{"compound": "NbPt2", "space_group": "Immm", "system": "+0.8% biaxial strain in the (001) plane", "method": "HSE06", "volume [Å³/atom]": 15.8, "experiment": "unstrained NbPt2 (Immm): volume = 15.60 Å³/atom (diffraction)"}
{"compound": "Cu2ZrSe2S", "space_group": "C2/m", "method": "r2SCAN", "static permittivity": 14.9}
{"compound": "PtRhO2", "space_group": "No. 166", "method": "r2SCAN", "field gradient Vzz (Rh) [×10²¹ V/m²]": 3.09, "field gradient's asymmetry (Rh)": 0.00, "field gradient Vzz (O) [×10²¹ V/m²]": 4.22, "field gradient's asymmetry (O)": 0.00, "quadrupole coupling size (O) [MHz]": 2.61, "highest NQR line (O) [MHz]": 0.783}
{"compound": "BaErAgSe3", "space_group": "No. 63", "method": "r2SCAN+rVV10 shifted to the HSE06 gap", "remark": "4f levels left out", "theoretical onset above band gap [eV]": 0.45, "onset of direct absorption at 10 per μm [eV]": 3.63, "direct absorption at 589 nm [per μm]": 0.00, "efficiency of an ideal solar cell 0.5 μm thick by direct absorption [%]": 9.3}
{"compound": "amorphous Si56H31N13 at 2.014 g/cm³", "method": "r2SCAN+rVV10", "remark": "a learned potential made the glass", "Young's modulus [GPa]": 70.1, "mean coordination": 3.80, "mean bond length [Å]": 2.163, "formation energy [eV/atom]": -0.0749, "pressure [GPa]": 0.99}
{"compound": "ScAl2Si", "space_group": "No. 139", "method": "HISS+SOC", "remark": "without LO-TO splitting", "top optical phonon [cm-1]": 366}
{"compound": "In3GeO6", "space_group": "No. 36", "method": "r2SCAN", "plasma frequency [eV]": 3.12, "rms Fermi velocity [×10⁵ m/s]": 7.09, "resistivity times mean free path [×10⁻¹⁶ Ω m²]": 36.5, "lowest plasma frequency [eV]": 2.79, "highest plasma frequency [eV]": 3.59, "resistivity times mean free path along best axis [×10⁻¹⁶ Ω m²]": 28.9}
{"compound": "CuIr2Te4", "space_group": "No. 227", "method": "r2SCAN", "plasma frequency [eV]": 2.27, "rms Fermi velocity [×10⁵ m/s]": 2.77, "resistivity times mean free path [×10⁻¹⁶ Ω m²]": 28.5}
{"compound": "MnP-type MoAs", "space_group": "No. 62", "system": "+2% biaxial strain parallel to (001), zero out-of-plane strain", "method": "CHGNet 0.3.0 (machine-learned potential)", "energy relative to the unstrained cell [meV/atom]": 9.249, "mean in-plane stress, positive in tension [GPa]": 4.353}
{"compound": "C13H12ClN3O4", "space_group": "No. 15", "method": "r2SCAN+rVV10", "field gradient Vzz (Cl) [×10²¹ V/m²]": -0.24, "field gradient's asymmetry (Cl)": 0.65, "quadrupole coupling size (Cl) [MHz]": 0.475, "highest NQR line (Cl) [MHz]": 0.253}
{"compound": "Hf2TiNi2Rh2As4", "space_group": "No. 6", "method": "r2SCAN", "states at the Fermi level per eV per atom of its element (Hf 5d)": 0.62, "states at the Fermi level per eV per atom of its element (Ti 3d)": 1.02, "states at the Fermi level per eV per atom of its element (Ni 3d)": 0.56, "states at the Fermi level per eV per atom of its element (Rh 4d)": 0.82, "states at the Fermi level per eV per atom of its element (As 4s)": 0.018, "states at the Fermi level per eV per atom of its element (As 4p)": 0.28}
{"compound": "CeAm2O4", "space_group": "No. 55", "method": "HSE06", "theoretical band gap [eV]": 0.50}
{"compound": "VMn3", "space_group": "No. 221", "method": "WC", "lowest optical phonon at the zone centre (negative if imaginary) [cm⁻¹]": 155.6}
{"compound": "TiV4Ir5", "space_group": "Pmma", "method": "r2SCAN", "log moment slope with log volume": 6.93, "hydrostatic bulk modulus [GPa]": 272}
{"compound": "BaCu6O4", "space_group": "No. 52", "system": "temperature: 300", "method": "Boltzmann equation in r2SCAN+U", "mean lattice thermal conductivity in r2SCAN+U at 300 K [W/(m K)]": 0.97, "lattice thermal conductivity in its worst direction at 300 K by the Boltzmann equation in r2SCAN+U [W/(m K)]": 0.81, "ratio of the best direction's lattice thermal conductivity to the worst's at 300 K by the Boltzmann equation in r2SCAN+U": 1.33, "mean width of the phonons, as a share of their frequency, at 300 K by the Boltzmann equation in r2SCAN+U [%]": 3.83, "share of the lattice thermal conductivity that is tunnelling between modes at 300 K by the Boltzmann equation in r2SCAN+U [%]": 37.47}
{"compound": "La3ScIn4", "space_group": "No. 123", "method": "r2SCAN", "interband ε2 (3 eV)": 9.9, "interband ε2 (5 eV)": 8.3}
{"compound": "Rb2WBr2Cl4", "space_group": "No. 139", "method": "r2SCAN+U+rVV10", "mean Bader charge (Rb) [e]": 0.87, "mean Bader charge (W) [e]": 2.04, "mean Bader charge (Br) [e]": -0.61, "mean Bader charge (Cl) [e]": -0.64}
{"compound": "Pd2CuAs", "space_group": "No. 225", "method": "r2SCAN", "absorption of a small sphere in water (400 to 700 nm) [μm²/μm³]": 16, "absorption of a small sphere in water (700 to 1350 nm) [μm²/μm³]": 8.4}
{"compound": "Mg3RhZn", "space_group": "No. 59", "method": "r2SCAN", "bulk modulus [GPa]": 66}
{"compound": "Ag2TiI6O18", "space_group": "No. 148", "method": "r2SCAN", "field gradient Vzz (Ag) [×10²¹ V/m²]": 5.85, "field gradient's asymmetry (Ag)": 0.00, "field gradient Vzz (Ti) [×10²¹ V/m²]": 0.57, "field gradient's asymmetry (Ti)": 0.00, "quadrupole coupling size (Ti) [MHz]": 3.43, "highest NQR line (Ti) [MHz]": 0.735}
{"compound": "Ba6Sb2AsN", "space_group": "No. 14", "system": "antimony-121 Mössbauer spectra", "method": "r2SCAN+rVV10", "isomer shift against InSb (Sb) [mm/s]": 0.98, "quadrupole coupling (Sb) [mm/s]": 1.83, "field gradient Vzz (Sb) [×10²¹ V/m²]": -4.18, "field gradient's asymmetry (Sb)": 0.68}
{"compound": "Sr2RhAu3Ge4", "space_group": "No. 115", "method": "r2SCAN", "volume [Å³/atom]": 20.8}
{"compound": "Li2CaMgBrCl5", "space_group": "No. 1", "method": "optB88-vdW", "mean electron mass [m_e]": 0.42}
{"compound": "Rh2Au3Zn4", "space_group": "No. 164", "method": "r2SCAN", "mean Bader charge (Rh) [e]": -0.37, "mean Bader charge (Au) [e]": -0.52, "mean Bader charge (Zn) [e]": 0.57}
{"compound": "LiCaGaN2", "space_group": "No. 14", "system": "at a temperature of 300 K", "method": "r2SCAN", "frequency below which heat is carried in 100 nm grains (50%) [cm-1]": 97, "frequency below which heat is carried in 100 nm grains (90%) [cm-1]": 228}
{"compound": "CsRb2CdCl5", "space_group": "No. 140", "method": "r2SCAN+rVV10", "energy of formation [eV/atom]": -2.03}
{"compound": "Rb2SnCl2I4", "space_group": "No. 12", "method": "PBEsol", "volume [Å³/atom]": 37.5}
{"compound": "MgSO4·5H2O", "space_group": "No. 2", "method": "r2SCAN+rVV10", "electron mass (at 9° from [110]) [m_e]": 0.51, "electron mass (at 19° from [1−10]) [m_e]": 0.53, "electron mass (at 20° from the normal to the ab plane) [m_e]": 0.54}
{"compound": "Ba8RhAs3Br4", "space_group": "No. 166", "method": "r2SCAN+rVV10", "mean electron mass [m_e]": 1.20}
{"compound": "FeIr5", "space_group": "No. 38", "method": "r2SCAN", "elastic constant (C11) [GPa]": 589, "elastic constant (C12) [GPa]": 206, "elastic constant (C13) [GPa]": 218, "elastic constant (C22) [GPa]": 580, "elastic constant (C23) [GPa]": 203, "elastic constant (C33) [GPa]": 553}
{"compound": "GaRh2Se4", "space_group": "Fd-3m", "method": "r2SCAN", "states at the Fermi level [per eV per atom]": 0.18}
{"compound": "Sc4Pd7Ga6", "space_group": "No. 229", "method": "r2SCAN", "plasma frequency [eV]": 3.08, "rms Fermi velocity [×10⁵ m/s]": 3.73, "resistivity times mean free path [×10⁻¹⁶ Ω m²]": 21.4}